Simulation summary

When the potassium ruthenium iodide K2RuI6 (space group Fm-3m) is calculated with r²SCAN-L, the computed bandgap energy is 0.00 eV.
We ran r²SCAN on Sc5GaSb3 (space group Pnma) and found that its total DOS at the Fermi energy calculated with SOC is 0.75 per eV per atom.
When the (111) face of rhodium germanide Rh5Ge3 (space group Pbam) is calculated with r²SCAN, the γ_surf is 1.76 J/m2.
We ran HSE on Fr2TlSbI6 (space group Fm-3m) and found that its computed bandgap energy is 0.98 eV.
When Pd2AuSn4 (space group C2/m) is calculated with r²SCAN, the Vzz(Pd) is -3.69 ×10²¹ V/m², the η of the EFG at Pd is 0.35, the absolute value of the nuclear quadrupole coupling constant of palladium is 58.8 MHz and the highest pure quadrupole resonance frequency of palladium is 17.2 MHz.
When the gallium selenide GaSe (space group P-6m2) is calculated with r²SCAN+SOC, the intrinsic carrier concentration at 900 K is 8.9e+15 cm^-3.
We ran r²SCAN+U+rVV10 on the barium manganese iodide Ba2MnI6 (space group P21/c) and found that its absolute value of the nuclear quadrupole coupling constant of manganese is 16.9 MHz and its highest pure quadrupole resonance frequency of manganese is 4.52 MHz.
When the (001) face of K2ZrGe2O7 (space group C2/c) is calculated with r²SCAN+rVV10, the surface IP is 5.14 eV.
We ran HSE12 on TiAu4 intermetallic (space group I4/m) (-3% [110] uniaxial strain) and found that its cell volume per atom is 16.7 Å³ per atom.
When a nanosheet of Zr3S2Se3Te (space group Cm) (layer number N = 1) is calculated with HSE06+D3, the energy of cleavage is 0.23 J/m2.
When the chromium sulfide Cr2S3 (space group P-3) is calculated with HSE, the computed smallest direct gap is 1.38 eV. Experimentally, Cr2S3 (R-3) has a band gap of 0.98 eV (powder, UV-Vis absorption).
When interstitial O in SrTiO3 (space group P4mm) is calculated with r²SCAN with HSE06 band edges (remark: further charges may be stable; By its imaginary polar vibration the perfect crystal would distort at 0 K, and these numbers are for the undistorted form), the zero-phonon line energy E_ZPL for capture of a hole by the defect with charge -2 is 1.73 eV and the classical hole capture barrier from the configuration coordinate diagram (initial charge -2) is 0.08 eV.
When ZnGaAsS (space group R3m) (300 K) is calculated with r²SCAN, the phonon frequency below which 50% of the heat is carried is 51 1/cm and the phonon frequency below which 90% of the heat is carried is 104 1/cm.
When the copper indium fluoride Cu2InF6 (space group Pnnm) is calculated with r²SCAN, the net spin moment is 0.11 μ_B/atom.
When In5SnSb3Te (space group P1) is calculated with HSE, the computed smallest direct gap is 0.17 eV.
We ran r²SCAN on the (001) face of Ba2PdGa10 intermetallic (space group I4/mmm) (Ga-terminated, with 2 Ga and Ga beneath) and found that its E_vac − EF is 4.22 eV.
When holes in Cu4Al (space group P213) is calculated with r²SCAN+SOC (remark: The undoped crystal's own electrons and holes change the coefficient by 10 μV/K or more up to 10²¹ per cm³ at 300 K, up to 10²¹ at 600 K and up to 10²¹ at 900 K, and the second set's often at heavier doping and lower temperature too. Those values hang on the overlap, and on giving electrons and holes the same relaxation time. r2SCAN can close a real gap. HSE06 gives these bands no gap), the thermoelectric power at 600 K and a carrier density of 1e+18 cm⁻³ is 4 μV/K, the thermoelectric power at 600 K and a carrier density of 1e+19 cm⁻³ is 4 μV/K, the thermoelectric power at 600 K and a carrier density of 1e+20 cm⁻³ is 4 μV/K and the thermoelectric power at 600 K and a carrier density of 1e+21 cm⁻³ is 6 μV/K.
We ran r²SCAN+rVV10 on rock-salt NdSe and found that its elastic tensor component C11 is 209 GPa, its elastic tensor component C12 is 19.3 GPa and its elastic tensor component C44 is 13.3 GPa.
We ran r²SCAN on LaSiF7 (space group P21/c) (300 K) and found that its median mean free path of heat-carrying phonons is 13 nm, its median heat-carrier speed is 2.7 km s⁻¹ and its τ_median of heat-conducting phonons is 4.7 ps.
We ran a dielectric-dependent hybrid+SOC on β-Ga2O3/β-AlGaO3 on β-Ga2O3(001) and found that its conduction-band offset (second layer minus the first layer) is 0.863 eV, its computed Eg(first layer) is 5.041 eV and its computed Eg(second layer) is 6.044 eV.
When SnS (100) with a TiO2 (101) (P42/mnm) overlayer, coincidence cell 2 is calculated with r²SCAN+rVV10, the work of interfacial separation is 0.356 J/m2, the minimum interfacial distance is 2.75 Å and the interface dipole is 0.115 eV.
When FeIr5 intermetallic (space group Amm2) is calculated with r²SCAN, the Fe-site μ_spin magnitude (incl. SOC) is 3.15 Bohr magnetons and the net spin magnetisation including spin-orbit coupling is 3.12 μB per formula unit.
We ran r²SCAN on the zinc manganese selenide Zn3MnSe4 (space group I-42m) and found that its averaged Zn self-IFC is 95 N/m, its averaged Mn self-IFC is 106 N/m and its averaged Se self-IFC is 132 N/m.
When the yttrium cobalt iodide Y7CoI12 (space group R-3) is calculated with r²SCAN+rVV10, the cell volume per atom is 36.3 Å³ per atom.
We ran r²SCAN on the (110) face of WCr8 intermetallic (space group I4/mmm) (slab thickness = 12.1 Å) and found that its γ_surf is 3.60 J/m2.
We ran r²SCAN+rVV10 on Na3GdI3Br3 (space group R3) and found that its mh (∥ ab) is 1.5 m₀ and its hole effective mass along the c axis is 26 m₀.
We ran r²SCAN+rVV10 shifted to the HSE06 gap on C32H24N2O2 (space group P-1) and found that its refractive index at 589 nm for light polarized at 51° to a is 1.67, its refractive index at 589 nm for light polarized at 39° to a is 2.09 and its refractive index at 589 nm at 31° to the c axis is 2.37.
When 2H-SnS2 (space group P-3m1) (+4.5% shear deformation between [11-20] and [1-100]) is calculated with PBEsol on HSE06 bands+SOC, the spherically averaged electron mobility μn (300 K) is 77.92 cm2/V·s. As measured, unstrained SnS2 (P-3m1) has an electron mobility of 51.5 cm²/(V s) (295 K, Hall mobility, highest value in a review's table).
When BaMgNa2V2O8 (space group P-3) is calculated with r²SCAN+D3(BJ)-ATM, the static relative permittivity is 10.8.
We ran r²SCAN+rVV10 on BaSbAs2 (space group C2/m) and found that its heat of formation is -0.78 eV atom⁻¹.
When the rubidium thulium oxide RbTmO2 (space group R-3m) (600 K) is calculated with r²SCAN, the median mean free path of heat-carrying phonons is 8.8 nm, the median heat-carrier speed is 2.5 km s⁻¹ and the τ_median of heat-conducting phonons is 3.7 ps.
We ran GGA-PBEsol on monoclinic Li2ZrO3 (space group C2/c) and found that its heat of formation is -2.80 eV atom⁻¹. When it is measured, the formation enthalpy is -1760.2 kJ/mol (298.15 K).